Simulation summary

formula; symmetry; system; method; remark; result; experiment
Ba4TiSb4; P42/nmc; interstitial Sb; r²SCAN+rVV10 with HSE06 band edges; further charges may be stable; "ZPL energy for electron capture by the +1 charge state 0.55 eV; Franck–Condon relaxation energy on electron trapping by the +1 charge state 0.29 eV"; -
Al3Cu2Sc2ZnZr; #38; -; DFT-PBEsol; doubtful: the average over energy may be far from the value at the Fermi level itself, and can even change the other way; density of states N(E) averaged over approximately E_F ± 0.2 eV 0.580 states/eV per atom; -
AlHo2; #62; (001) slab, terminated by Ho over Al; DFT-r2SCAN; -; outward relaxation of surface Ho atoms relative to the slab center -0.15 Å; -
zinc-blende CdTe; -; -1% isotropic strain within the (110) plane; vdW-DF-cx; -; calculated minimum vertical band gap 0.559 eV; unstrained CdTe (zincblende, F-43m): band gap = 1.49 eV (298 K, direct)
C12H6Li2O4; #14; -; r²SCAN+rVV10; -; electron effective mass 3.00 mₑ; -
AsKMoO6; #62; -; DFT-r2SCAN; -; volume per atom 14 Å³/atom; volume = 13.70 Å³/atom (293 K, diffraction)
Cr5Se8; C2/m; (001) surface, ending in half a plane of Se over Cr; DFT-r2SCAN; -; sphere-integrated magnetisation of the outermost chromium atoms 2.90 Bohr magnetons; -
NZr; #139; neutral B_i, in-plane strain: +1.6% biaxial, plane: (001), cell size: 32 atoms, μ_Zr at the Zr-rich limit; DFT-PBEsol; -; energy of formation 3.4 eV; -
Ag2Pd; #62; (001) slab, 9.1 Å slab; DFT-HSE06; doubtful: it includes the strain energy of another functional's geometry; γ_surf 1.0 J/m2; -
AgMg2Rh; #225; -; DFT-r2SCAN; -; "d_NN(Mg–Ag) 2.75 Å; d_NN(Mg–Rh) 2.75 Å"; -
β-AgI; #186; -; r²SCAN+rVV10; -; net magnetic moment μ 0.0 μB/atom; -
BaH8Mg2Mn; #131; -; r²SCAN shifted to the HSE06 gap; -; "calculated energy difference ΔE (absorption onset minus band gap) 0.65 eV; photon energy hν at the 10 per micron onset of direct absorption 4.28 eV; α at 589 nm (direct transitions only) 0.00 per μm; photovoltaic efficiency limit of a 0.5 μm film from direct optical transitions 6.3 %"; -
wurtzite BN; -; P_N, Δμ at the growth limit of lowest defect ΔH_f; r²SCAN with HSE06 band edges; -; formation energy with the Fermi level at midgap 5.58 eV; -
K2Al2O(PO4)2; P-1; -; DFT-r2SCAN; -; "K 3p electron count per atom (filled states) 6.0; centroid of the occupied K 3p PDOS (E_VBM = 0) -11.17 eV; Al 3p electron count per atom (filled states) 0.7; centroid of the occupied Al 3p PDOS (E_VBM = 0) -4.08 eV; P 3p electron count per atom (filled states) 1.1; centroid of the occupied P 3p PDOS (E_VBM = 0) -5.07 eV"; -
MgRuSnZr; #216; 99Ru Mössbauer resonance; DFT-r2SCAN; -; "Ru Mössbauer isomer shift with respect to ruthenium metal -0.41 mm/s; quadrupole coupling eQV_zz at the Ru site 0.00 mm/s"; -
FrGe4Li12Na3O16; #87; -; DFT-r2SCAN; -; "Ge 4s electron count per atom (filled states) 0.5; centroid of the occupied Ge 4s PDOS (E_VBM = 0) -5.96 eV; Ge 4p electron count per atom (filled states) 1.0; centroid of the occupied Ge 4p PDOS (E_VBM = 0) -3.10 eV; O 2p electron count per atom (filled states) 5.2; centroid of the occupied O 2p PDOS (E_VBM = 0) -1.45 eV"; -
C6H9N3S; P-1; -; r²SCAN+rVV10 shifted to the HSE06 gap; -; "refractive index in the long-wavelength limit 1.81; ion-clamped dielectric constant 3.29; index of refraction at 589 nm 1.87; Δn (long-wavelength limit) 0.370; 589 nm birefringence 0.431; Abbe number V_d 19"; -
Cc Cu2SiS3(010) on Pm-3m ScF3(110); -; -; r²SCAN+rVV10 with HSE06 band edges; -; "valence band offset (film relative to the substrate) 6.22 eV; conduction band offset (film relative to the substrate) -0.0662 eV"; -
15R-SZn; #160; F_S, Wyckoff position 3a (0, 0, 0.58); r²SCAN with HSE06 band edges; -; "(-/+) transition level above the valence band 2.53 eV; (-/+) transition level below the conduction band 0.89 eV"; -
Ba3P3Pd2; #63; -; r²SCAN+rVV10; -; ρλ along the worst axis 488 ×10⁻¹⁶ Ω m²; -
Li2PdBr6; P-31m; sheet, 2 layers; r²SCAN+D3(BJ); -; cleavage energy 0.2 J/m2; -
GeSn4Te5; #79; electron transport; HSE06 + SOC; -; "Seebeck coefficient at 900 K and a carrier concentration of 1e+18 cm⁻³ 50 μV/K; Seebeck coefficient at 900 K and a carrier concentration of 1e+19 cm⁻³ -165 μV/K; Seebeck coefficient at 900 K and a carrier concentration of 1e+20 cm⁻³ -243 μV/K; Seebeck coefficient at 900 K and a carrier concentration of 1e+21 cm⁻³ -133 μV/K"; -
AlGaInN3; #9; -; HLE16; -; median optical transition energy 7.590 eV; -
Br6KNaNp; #163; -; r²SCAN+U; -; "average Bader volume of K 23.2 Å^3; average Bader volume of Na 9.8 Å^3; average Bader volume of Np 19.6 Å^3; average Bader volume of Br 44.8 Å^3"; -
HfPtAl; F-43m; -; DFT-r2SCAN; -; "largest atom-resolved magnetic moment 0.26 Bohr magnetons; volume magnetization μ_0M 0.20 T; modulus of the electron spin polarization P(E_F) 94 %"; -
amorphous Te0.36Ge0.27Se0.27S0.1; -; -; r²SCAN+rVV10; a learned potential made the glass; "ε_∞ 10.1; static dielectric constant 16.1"; -
InSbSn; #156; -; PBEsol + SOC; -; "intraband plasma frequency Ω_p 6.3 eV; rms Fermi velocity √⟨v_F²⟩ 1.08 ×10⁶ m/s; electron–phonon coupling-weighted log-average phonon energy ħω_log 6.9 meV; α²F(ω)/ω-weighted RMS phonon energy 9.4 meV; Eliashberg function moment 2∫ω α²F(ω) dω 61 meV²; λ-weighted median phonon energy 7.1 meV"; -
BaSrSn; Pnma; holes; HSE06 + SOC; -; "Seebeck coefficient at 900 K and a carrier concentration of 1e+18 cm⁻³ -63 μV/K; Seebeck coefficient at 900 K and a carrier concentration of 1e+19 cm⁻³ 75 μV/K; Seebeck coefficient at 900 K and a carrier concentration of 1e+20 cm⁻³ 184 μV/K; Seebeck coefficient at 900 K and a carrier concentration of 1e+21 cm⁻³ 54 μV/K"; -
C2H7O2N3; P-1; -; r²SCAN+rVV10; -; "ΔE_hull 371 meV/atom; E_coh 3.95 eV per atom; ρ_calc 1.65 g/cm^3"; -
AsCaCoHO5; #19; -; r²SCAN+U; -; "Néel transition temperature 17 K; magnetic ordering temperature in the mean-field approximation 22 K; Weiss constant θ -10 K; energy width of the spin-wave spectrum 5.3 meV; fastest spin-wave speed 1.9 km/s; magnon velocity (minimum) 1.3 km/s"; -
Ir2Pd2S5; #33; -; r²SCAN+rVV10; -; calculated lowest direct bandgap 0.39 eV; -
Pb6Se5; #12; p-type conduction; r²SCAN + SOC; The undoped crystal's own electrons and holes change the coefficient by 10 μV/K or more up to 10²⁰ per cm³ at 300 K, up to 10²¹ at 600 K and up to 10²¹ at 900 K, and the second set's often at heavier doping and lower temperature too. Those values, of which some even have their sign reversed, hang on the overlap, and on giving electrons and holes the same relaxation time. r2SCAN can close a real gap. HSE06 gives these bands no gap; "Seebeck coefficient at 900 K and a carrier concentration of 1e+18 cm⁻³ -9 μV/K; Seebeck coefficient at 900 K and a carrier concentration of 1e+19 cm⁻³ -9 μV/K; Seebeck coefficient at 900 K and a carrier concentration of 1e+20 cm⁻³ -3 μV/K; Seebeck coefficient at 900 K and a carrier concentration of 1e+21 cm⁻³ 31 μV/K"; -